{"formula": "SnSiMn6Ge4", "sg": "P6/mmm", "xc": "DFT (PBEsol)", "density [g/cm³]": 7.118, "mean distance to the nearest neighbour [Å]": 2.483, "lattice constant a [Å]": 5.102, "lattice constant c [Å]": 7.935, "mean distance from the Mn site to its 10 nearest neighbours [Å]": 2.519}
{"formula": "hexagonal YZrCu2Ga2", "sg": "P-6m2", "xc": "DFT (r2SCAN)", "reflectance (450 nm) [%]": 44, "reflectance (550 nm) [%]": 44, "reflectance (633 nm) [%]": 47, "reflectance (650 nm) [%]": 47}
{"formula": "orthorhombic TiGe", "sg": "Pnma", "xc": "hybrid DFT (HSE06)", "calculated band gap [eV]": 0.00}
{"formula": "Pd4In3Ga", "sg": "R3", "xc": "DFT (r2SCAN)", "volume [Å³ per atom]": 17.1}
{"formula": "C15H10F3NO2", "sg": "P21", "xc": "r²SCAN+rVV10", "electron effective mass [electron masses]": 6.70}
{"formula": "BaHTe", "sg": "R3m", "xc": "r²SCAN+rVV10", "electron mass (in the ab plane) [m_e]": 0.55, "electron mass (along c) [m_e]": 0.60}
{"formula": "tetragonal Ti5Te4(100) on a cubic PtSn2(110) substrate", "xc": "r²SCAN+rVV10", "work of separation [J/m²]": 0.433, "shortest distance across [Å]": 2.72, "contact potential [eV]": -0.684}
{"formula": "monoclinic Ti3TaN", "sg": "C2/m", "xc": "DFT (r2SCAN)", "permittivity at 633 nm (ε1)": -1.3, "permittivity at 633 nm (ε2)": 21}
{"formula": "orthorhombic Ti4SiN2 (130) surface", "sg": "Cmcm", "xc": "DFT (r2SCAN)", "surface energy [J/m²]": 1.69}
{"formula": "Fm-3m ZrO2(111), distorted by relaxation, on Fm-3m Pd(111)", "xc": "r²SCAN+rVV10", "remark": "it rests on a soft mode; this method missed its lab check", "static permittivity of the film along the normal": 35.8}
{"formula": "Hf4N", "sg": "Pm-3m", "case": "(110) surface, ending in half a plane of Hf over Hf2N", "xc": "DFT (r2SCAN)", "surface energy [J/m²]": 2.34}
{"formula": "monoclinic HfO2", "sg": "P21/c", "case": "N on O's site next to N on O's site", "xc": "hybrid DFT (HSE06)", "remark": "N_O–N_O(+6) may not be converged", "transition level above valence band (+6/+4) [eV]": 0.38, "transition level below conduction band (+6/+4) [eV]": 5.31}
{"formula": "LaCo6Sn6", "sg": "P6/mmm", "xc": "DFT (r2SCAN)", "states at Fermi level with spin-orbit coupling [per eV per atom]": 0.56}
{"formula": "BiMnPtO6", "sg": "P42nm", "xc": "DFT (r2SCAN)", "electrons per atom (filled shells, Pt 5d)": 7.6, "band centre from the Fermi level (filled shells, Pt 5d) [eV]": -4.38, "electrons per atom (filled shells, O 2p)": 4.9, "band centre from the Fermi level (filled shells, O 2p) [eV]": -4.26}
{"formula": "monoclinic C8H7CuO2S", "sg": "Pc", "xc": "r²SCAN+rVV10", "exfoliation energy [meV/Å²]": 14.6, "exfoliation energy [meV/atom]": 8, "layer ionisation energy [eV]": 4.38, "layer electron affinity [eV]": 3.04, "layer thickness between outermost nuclei [Å]": 17.92}
{"formula": "monoclinic Pr2(C2O4)3·6H2O", "sg": "P2_1/c", "xc": "r²SCAN+rVV10", "volume [Å³ per atom]": 10.4, "lab value": "volume 10.83 Å³/atom (298 K, diffraction)"}